Calculated properties

compound	space group	functional	calculated E_gap [eV]	lab value
double perovskite ScBa2SbO6	-	HSE	5.35	band gap 4.2 eV (powder, diffuse reflectance)
YGe2NbO8	I-4m2	HSE	4.54	-